Computed values

ScAlO3 in R-3 / r2SCAN / frequency of the lowest Γ-point optical mode (negative values denote imaginary frequencies): 240.5 cm^-1 / α_V/3 (300 K): 5.642 ppm/°C / average Grüneisen parameter at 300 K: 1.263 / heat capacity at constant pressure (300 K): 88.55 J/(mol K) / entropy S at T = 298.15 K: 66.60 J/(mol K) [expt.: ScAlO3 (Pnma): linear thermal expansion coefficient 9 10⁻⁶/K (283 to 1373 K, high-temperature X-ray powder diffraction)]